Calculated properties

- hexagonal K3NaOs2O9 (potassium sodium osmium oxide) (P63/mmc): r²SCAN mass density 4.99 g/cm3
- MoSe2 (0001) (P63/mmc) with a SiO2 (101) (I-42d) overlayer: r²SCAN+rVV10 shortest nearest-neighbour distance across the interface 2.38 angstrom
- K3Cu2NiF9 (C2): r²SCAN+U hull distance 10 meV per atom, mass density 4.01 g/cm3
- monoclinic Cu2Au4Al3 intermetallic (C2/c): r²SCAN Cu 3d PDOS at EF (states/eV/Cu atom) 0.074, Au 5d PDOS at EF (states/eV/Au atom) 0.077, Al 3p PDOS at EF (states/eV/Al atom) 0.32
- rhombohedral Mg2BaAs2O8 (R-3): PBEsol lowest zone-centre optic mode frequency (negative when imaginary) 72.07 cm⁻¹, average high-frequency dielectric constant 3.245, n∞ (orientational average) 1.801, Δn (ne − no) -0.022
- La5Sc4Ag4 (I4/m): r²SCAN avg. Bader charge (La) 0.96 e, avg. Bader charge (Sc) 0.92 e, avg. Bader charge (Ag) -2.05 e
- a-Sc0.9Al0.1O1.5/GaAs interface: dielectric-dependent PBE0 (remark: a learned potential made the glass; this method failed its lab check) calculated Eg,ins 5.960 eV
- tetragonal LaIr5Al2 intermetallic (I4/mmm): PET-OMat-S (machine-learned potential) lowest zone-centre optic mode frequency (negative when imaginary) 59.33 cm⁻¹
- triclinic Na2KP3O9 (P-1): r²SCAN bulk-to-shear modulus ratio 1.95, P-wave velocity VP 4.60 km/s, transverse elastic wave velocity vt 2.54 km/s, mean acoustic wave velocity 2.83 km/s, Debye temperature (ΘD) 356 K, minimal lattice thermal conductivity (k_min) 0.96 W/m·K
- Na6Be8O11 (P-1): GW (G0W0 from r²SCAN) calculated smallest valence-to-conduction band separation at the same k-point 7.05 eV, spectral weight of the quasiparticle peak at the VBM 0.80, quasiparticle residue at the bottom of the conduction band 0.87
- MnFe3Al4 (P4/mmm): r²SCAN mass density 5.26 g/cm3, E_compound − E_competing phases 6 meV per atom, E_coh per atom 4.21 eV per atom, DOS at EF 0.40 per eV per atom
- cubic NbFe4Zn intermetallic (F-43m): r²SCAN DOS at the Fermi level 0.41 per eV per atom
- monoclinic C12H15NO5S (P21): HSE06 calculated band gap 5.44 eV
- monoclinic Sr2TaN3 (strontium tantalum nitride) (C2/c), T/K = 300: r²SCAN κph ∥ a 2.6 W/m·K, lattice contribution to the b-axis thermal conductivity 2.1 W/m·K, lattice thermal conductivity κl in the c direction 2.0 W/m·K
- tetragonal BaMgAgAs2 (barium magnesium silver arsenide) (I-4m2): r²SCAN (remark: metallic, and in good metals electrons carry most of the heat) bulk-to-shear modulus ratio 2.29, P-wave velocity VP 3.71 km/s, transverse elastic wave velocity vt 1.95 km/s, mean acoustic wave velocity 2.18 km/s, Debye temperature (ΘD) 223 K, minimal lattice thermal conductivity (k_min) 0.50 W/m·K
- monoclinic CuFeIrO6 (copper iron iridium oxide) (C2/c): r²SCAN+U avg. Bader charge (Cu) 1.34 e, avg. Bader charge (Fe) 1.96 e, avg. Bader charge (Ir) 2.25 e, avg. Bader charge (O) -0.93 e
- Ca2BiSbO6 (R-3): PBEsol static relative permittivity 22.7
- β-lead(IV) oxide: revTPSS mean atomic volume 14.4 Å³ per atom; vs experiment: volume = 13.88 Å³/atom (diffraction)
- tetragonal SrPt3P (strontium platinum phosphide) (P4/nmm): PBEsol+SOC critical temperature Tc (Coulomb pseudopotential μ* = 0.10) 8.1 K, critical temperature Tc (Coulomb pseudopotential μ* = 0.16) 6.1 K
- tetragonal Tl2NbCl6 (thallium niobium chloride) (I4/mmm): r²SCAN+rVV10 electron DOS effective mass 3.7 m0, NC (300 K) 1.8e+20 cm⁻³, energy distance to the next-lowest conduction band with the same spin orientation 0.00 eV, hole eff. mass 2.5 m0, hole density-of-states effective mass 3.7 m0, effective density of states for holes at T = 300 K 1.8e+20 cm⁻³
- monoclinic Ba8Ag2AuN (barium silver gold nitride) (P2/m): r²SCAN net spin magnetic moment including spin–orbit interaction 0.62 μB per formula unit
- PbRhH2F8 (C2/m): r²SCAN+rVV10 formation energy -1.89 eV per atom
- rhombohedral MgSc2HfO6 (magnesium scandium hafnium oxide) (R-3): PBEsol mean atomic volume 12.0 Å³ per atom
- Mg (10-11) (P63/mmc) with a Pt2Ge (11-21) (P-62m) overlayer: r²SCAN+rVV10 work of separation W_sep 2.85 J m-2, shortest nearest-neighbour distance across the interface 2.59 angstrom, contact potential difference V_CPD 1.40 eV
- NbMn2Ga (Fm-3m), no spin: HSE06 mean atomic volume 12.9 Å³ per atom
- tetragonal Sr2CaGe2 (strontium calcium germanide) (P4/mbm): r²SCAN ρλ product along the least favorable axis 78.6 ×10⁻¹⁶ Ω m², degree of transport spin polarisation 8 %
- trigonal CaZrWO6 (calcium zirconium tungsten oxide) (P312): DD-r²SCANH calculated band gap 5.71 eV
- orthorhombic MnCrSb2O8 (Cmmm): r²SCAN lattice parameter a 6.425 angstrom, b-axis length 6.749 angstrom, lattice constant c 6.096 angstrom, mass density 6.011 g/cm3, average distance from each atom to its closest neighbor 1.974 angstrom, minimum first-shell distance around Sb 1.973 angstrom
- ScMg2Sn2 (Cmcm): r²SCAN N(EF) with SOC 0.34 per eV per atom
- trigonal Zr2NiCu3Al2 intermetallic (P3m1): r²SCAN interband ε2 at 3 eV 17, interband ε2 at 5 eV 10
- triclinic Fe5Pd3 intermetallic (P-1): r²SCAN mean atomic volume 13.3 Å³ per atom
- orthorhombic RbV4Cl11 (rubidium vanadium chloride) (Pmma): r²SCAN+U+rVV10 DOS at the Fermi level 0.17 per eV per atom